Calculated properties

- Sc2RhSi2 [C2/m]: DFT (r2SCAN) density of states at the Fermi level 0.50 per eV per atom
- orthorhombic Zn2CoLa5 [Pbam, no. 55]: DFT (r2SCAN) interband ε2 at 0.5 eV 71, interband ε2 at 0.75 eV 45, interband ε2 at 1 eV 40, interband ε2 at 1.25 eV 37, interband ε2 at 1.5 eV 30, interband ε2 at 2 eV 21
- tetragonal AgAuSc [I4mm, no. 107]: DFT (LDA) density of states within about 0.2 eV of the Fermi energy 0.361 states/eV per atom, mean Fermi speed 5.499 10⁵ m/s, Hill-averaged shear modulus GH 55.46 GPa, VRH Young's modulus 147.2 GPa, stiffness matrix element C11 174.4 GPa, stiffness matrix element C12 141.0 GPa
- tetragonal Pt3CrLa2As4 [P-4m2, no. 115]: DFT (r2SCAN) volume per atom 20 Å³/atom
- MgTeO4 [Cmmm]: r2SCAN with spin–orbit coupling valence-band spin splitting Δv 0.00 meV, VB spin-splitting coefficient α 0.00 eV Å, conduction band spin-splitting energy 0.00 meV, spin-splitting coefficient αCB 0.00 eV Å
- cubic double perovskite WZnSr2O6: r2SCAN shifted to the HSE06 gap optical absorption edge at 10 μm⁻¹ (direct transitions only) 4.69 eV, linear absorption coefficient (direct transitions, 589 nm) 0.00 per μm, ideal solar cell efficiency for a 0.5 μm thick absorber with direct absorption only 0.0 %
- orthorhombic SnGa2Ta5 [Fmmm, no. 69]: DFT (r2SCAN) calculated Eg (with SOC) 0.00 eV; vs observed: SnGa2Ta5 (I4/mcm): band gap = 0 eV (a metal, no gap)
- orthorhombic CH3Br [Cmc21, no. 36]: hybrid DFT (HSE06) calculated Eg^dir 6.03 eV, calculated Eg (with SOC) 5.86 eV
- rhombohedral TiLaO3 [R-3c, no. 167]: r2SCAN+U single-crystal elastic constant C11 319 GPa, single-crystal elastic constant C12 153 GPa, single-crystal elastic constant C13 107 GPa, single-crystal elastic constant C33 262 GPa, single-crystal elastic constant C44 49.5 GPa, single-crystal elastic constant C14 1.9 GPa
- hexagonal Co3Hf2Ge [P63/mmc, no. 194]: hybrid DFT (HSE06) calculated band gap 0.0 eV
- tetragonal Ba9Ge4O [I4/m, no. 87]: HSE06 with spin–orbit coupling Seebeck coefficient at zero doping and 300 K with 1/τ(E) ∝ DOS(E) -635 uV/K, Seebeck coefficient at zero doping and 600 K with 1/τ(E) ∝ DOS(E) -299 uV/K, Seebeck coefficient at zero doping and 900 K with 1/τ(E) ∝ DOS(E) -200 uV/K
- trigonal Al4Ga2P3As3 [P3m1, no. 156]: DFT (r2SCAN) polycrystalline shear wave velocity 3.659 km s⁻¹, θD from the mean sound velocity 434.4 K
- monoclinic Ba5As2 [C2/c, no. 15]: r2SCAN+rVV10 density of states at the Fermi level 0.50 per eV per atom
- tetragonal GeS2 [I-42d, no. 122], -1.2% biaxial strain in the (110) plane: hybrid DFT (HSE06) lowest ω_opt(Γ) (< 0 if imaginary) 97.22 cm⁻¹
- monoclinic RuAlCa2O6 [C2/m, no. 12]: DFT (r2SCAN) hole effective mass at 21° from [101] 4.8 m0, hole effective mass at 14° from [10−1] 5.8 m0, hole effective mass along b 7.8 m0
- LiNbO3-type ZnGeO3, Nb_Ge defect, 1 in 8: DFT (r2SCAN) unit cell dimension a 5.046 Å, lattice parameter c 13.25 Å, mean dopant–neighbour distance over the 6 closest atoms 2.027 Å, change in cell volume per atom 2.767 %
- MgV2O6(001)/Si(110): r2SCAN+rVV10 work of separation W_sep 0.803 J m-2, shortest interatomic distance across the interface 1.73 Å, interface dipole potential -0.237 eV
- Cd0.6875Mg0.3125Te/CdTe on CdTe(110): HSE06 with spin–orbit coupling ΔEc (CdTe relative to Cd0.6875Mg0.3125Te) -0.258 eV, ΔEv (Cd0.6875Mg0.3125Te relative to CdTe) -0.191 eV, calculated band gap Eg of Cd0.6875Mg0.3125Te 1.716 eV, calculated band gap Eg of CdTe 1.266 eV
- a-Al0.51Si0.36B0.13O1.68: r2SCAN+rVV10 (remark: a learned potential made the glass) mass density (ρ) 2.620 g/cm³, Young modulus 90.412 GPa, average cation coordination number 4.067, mean nearest-neighbour bond distance 1.697 Å, formation energy per atom (E_form) -2.991 eV/atom
- monoclinic V2Cu3Tl3S8 [C2, no. 5]: DFT (r2SCAN) EFG tensor eigenvalue Vzz for V -0.68 ×10²¹ V/m², vanadium electric field gradient (EFG) asymmetry parameter 0.94, magnitude of the V quadrupole coupling constant 0.854 MHz, highest V NQR frequency 0.166 MHz
- BaCuO2 [Cmcm]: r2SCAN+U (remark: with a line 91% as strong at 487 cm⁻¹) ν (strongest IR line) 408 cm⁻¹
- orthorhombic ordered Ba0.5Ca0.5Sn [Cmcm, no. 63]: DFT (r2SCAN) orbital-resolved DOS at EF for Ba 5d (eV⁻¹ per Ba atom) 0.36, orbital-resolved DOS at EF for Ca 3d (eV⁻¹ per Ca atom) 0.30, orbital-resolved DOS at EF for Sn 5s (eV⁻¹ per Sn atom) 0.018, orbital-resolved DOS at EF for Sn 5p (eV⁻¹ per Sn atom) 0.24
- MgSn(SO4)2 [C2/m]: DFT (r2SCAN) single-crystal elastic constant C46 -7.6 GPa
- orthorhombic Sr2Si [Pnma], electrons: r2SCAN with spin–orbit coupling (remark: The undoped crystal's own electrons and holes change the coefficient by 10 μV/K or more up to 10¹⁹ per cm³ at 900 K, and the second set's often at heavier doping and lower temperature too. Those values hang on the gap, and on giving electrons and holes the same relaxation time. r2SCAN usually makes a gap too narrow) peak τ-scaled power factor σS²/τ at 300 K under the constraint abs(S) ≥ 100 μV K⁻¹ 2.7 ×10¹⁰ W/(m K² s)